Sc2HfLa6 (space group #12) | SevenNet-0 (machine-learned potential) | volume per atom: 32 Å^3/atom
Sc4Zn3Ga (space group R-3m) | DFT (PBEsol) | lowest q = 0 optical phonon frequency ν_opt (minus sign if imaginary): 97.62 1/cm | 300 K lattice-scattering resistivity in the basal plane: 32.41 uOhm cm | ρc (phonon-limited, 300 K): 31.99 uOhm cm | dimensionless electron–phonon coupling λel-ph: 0.267 | conduction-electron mean free path at 300 K: 4.818 nm
HgCu2I4 (space group #111) | r2SCAN+rVV10 | ⟨V_Bader⟩(Cu): 16.7 Å^3 | ⟨V_Bader⟩(Hg): 27.8 Å^3 | ⟨V_Bader⟩(I): 41.5 Å^3
PdNi2Hf2 (space group #127) | DFT (r2SCAN) | L*: 78 | CIE a*: 0.00 | CIELAB b* (+ yellow, − blue): 8 | CIELAB chroma: 8
Sb3O2F5 (space group #13), neutral fluorine vacancy defect, at (0.16, 0.23, 0.95), Wyckoff 4g, in the F-rich regime | r2SCAN+rVV10 | formation enthalpy: 4.6 eV
CuPt4Pd (space group #123) | DFT (r2SCAN) | spin-wave bandwidth: 385 meV
α-MoO3, carbon substituting for oxygen, 4c site (0.09, 0.25, 0.52), in equilibrium with the host's decomposition products | r2SCAN+rVV10 with HSE06 band edges | formation energy for EF in the middle of the band gap: 3.84 eV
RhNiSr2 (space group #160) | r2SCAN+rVV10 | rigidity modulus: 11.4 GPa | modulus of elasticity: 30.2 GPa | lateral contraction ratio ν: 0.32 | volumetric mass density: 4.65 g/cm3 | bulk modulus under hydrostatic loading: 25.0 GPa | universal anisotropic index: 6.5
CdMgSi2As4 (space group #82), (001) facet, outermost layer a half-occupied layer of As, subsurface CdSi, from the bulk band edges | DFT (r2SCAN) | CBM depth below vacuum: 3.9 eV
WGe2/Cd2SeTe(110) Schottky junction | DFT (r2SCAN) | interfacial energy γ: 1.17 J/m²
CrAs (space group #194) | DFT (r2SCAN) | plasma energy ħω_p: 3.00 eV | vF,rms: 4.33 ×10⁵ m/s | ρλ: 31.5 ×10⁻¹⁶ Ω m² | plasma frequency along the direction where it is lowest: 2.71 eV | maximum Drude plasma frequency: 3.50 eV | ρλ product along the best axis: 22.6 ×10⁻¹⁶ Ω m²
L10 PtV | DFT (LDA) | volume per atom: 14 Å^3/atom; vs experiment: volume 14.08 Å³/atom (diffraction)
In5Sb3S (space group #193) | DFT (r2SCAN) | volume per atom: 27 Å^3/atom
GeAs4Te7 (space group #164) | r2SCAN + SOC (remark: The undoped crystal's own electrons and holes change the coefficient by 10 μV/K or more up to 10¹⁸ per cm³ at 300 K, up to 10¹⁹ at 600 K and up to 10²⁰ at 900 K, and the second set's often at heavier doping and lower temperature too. Those values, of which some even have their sign reversed, hang on the gap, and on giving electrons and holes the same relaxation time. r2SCAN usually makes a gap too narrow) | intrinsic S at T = 300 K (DOS scattering model): -147 uV/K
Zn2La (space group #74) | DFT (r2SCAN) | superconducting Tc for a Coulomb pseudopotential of 0.10: 7.3 K | superconducting Tc for a Coulomb pseudopotential of 0.16: 4.9 K
NiMoO4 (space group Cmcm) | r2SCAN+U (remark: without LO-TO splitting) | highest phonon wavenumber at q = 0 (without LO–TO splitting): 953 1/cm; vs experiment: NiMoO4 (C2/m): highest zone-centre phonon 961.7 cm⁻¹ (single crystal, 295 K, Raman spectroscopy)
NbCu2NaS4 (space group #40) | DFT (r2SCAN) | E_hull: 24 meV per atom | cohesive energy per atom: 4.28 eV per atom | volumetric mass density: 3.22 g/cm3
SiO2(100) [I-42d] deposited on cubic SrO(100) | r2SCAN+rVV10 | smallest cross-interface atomic separation: 1.59 Å
beta-NaFeO2-type ZnGeN2 | DD-r2SCANH with spin-orbit coupling | theoretical bandgap: 3.7 eV; vs experiment: band gap 3.3 eV (approximate value)
CsRb2IrF6 (space group Pmmn) | DFT (r2SCAN) | Bader partial charge averaged over Cs sites: 0.93 e | Bader partial charge averaged over Rb sites: 0.91 e | Bader partial charge averaged over Ir sites: 1.68 e | Bader partial charge averaged over F sites: -0.74 e
Nb2Ni3S8 (space group Pbam) | DFT (r2SCAN) | rigidity modulus: 30.6 GPa | modulus of elasticity: 71.7 GPa | lateral contraction ratio ν: 0.17 | volumetric mass density: 4.18 g/cm3 | bulk modulus under hydrostatic loading: 30.9 GPa | universal anisotropic index: 1.5
Hf3TaNb2C6 (space group C2/m), (010) surface, 9.6 Å film | BEEF-vdW | theoretical bandgap: 0.0 eV
SnAuCa (space group #216) | r2SCAN, from the optical spectrum | intraband plasma frequency: 4.54 eV
Cu4Pd3Ir (space group #123) | MACE-MPA-0 (machine-learned potential) | K0: 149 GPa